Computed values

Q: What does DFT-r2SCAN give for AsLu₂O₈Ta [I4̄]?
A: The density is 8.72 g/cm³ and the cohesive energy is 6.52 eV/atom.

Q: What does DFT-r2SCAN give for H₆ScZr [Pm3̄]?
A: The density is 4.23 g/cm³, the energy above competing phases is 71 meV/atom, the cohesive energy is 3.43 eV/atom and the states at Fermi level is 0.19 per eV per atom.

Q: What does r²SCAN with the coupling to phonons give for HLiPd [P4/mmm]?
A: The Sommerfeld coefficient γ in r2SCAN is 1.51 mJ/(mol K²).

Task: estimate the r²SCAN+rVV10 result for BaBiClO₂ [Cmcm].
Answer: change of the mean refractive index with pressure 15.24 10⁻³ per GPa, largest stress-optic coefficient 10.1 per TPa, largest acousto-optic figure of merit for longitudinal sound 15.65 10⁻¹⁵ s³/kg and largest Brillouin figure n⁷p²/ρv 264 10⁻⁹ m² s/kg

Q: What does DFT-PBEsol give for tungsten dichloride dioxide [Pmc2₁]?
A: The calculated band gap is 1.84 eV.
Experiment gives WO2Cl2 (Cc) a band gap of 2.8 eV (UV-vis diffuse reflectance).

Task: estimate the DFT-r2SCAN result for LaP₂Ru₂ [I4/mmm].
Answer: density 7.52 g/cm³, energy above competing phases -87 meV/atom, cohesive energy 5.81 eV/atom and states at Fermi level 0.55 per eV per atom

Task: estimate the DFT-PBEsol result for KSbZn [P6̄m2].
Answer: lowest optical phonon at the zone centre (negative if imaginary) 71.50 cm⁻¹, mean lattice thermal conductivity at 300 K 2.517 W/(m K), lattice thermal conductivity across the c axis at 300 K 3.355 W/(m K), lattice thermal conductivity along the c axis at 300 K 0.840 W/(m K) and mean lattice thermal conductivity at 300 K with a single isotope of each element 2.550 W/(m K)

Task: estimate the DFT-r2SCAN result for MgO₄Os [Cmmm].
Answer: density 7.12 g/cm³ and cohesive energy 5.26 eV/atom

Q: What does DFT-r2SCAN give for Be₃O₁₃P₄ [P1]?
A: The density is 2.44 g/cm³, the energy above competing phases is 26 meV/atom and the cohesive energy is 5.64 eV/atom.

Task: estimate the DFT-PBEsol result for Ba₂Cl₆NaRb [Fm3̄m].
Answer: formation energy -1.93 eV per atom

Q: What does DFT-r2SCAN give for MoN₃Tc₄ [P6̄m2]?
A: The shear modulus is 174 GPa and the Young's modulus is 450 GPa.

Task: estimate the r²SCAN+rVV10 result for KNa2BP2 [C2/m].
Answer: volume 25.1 Å³ per atom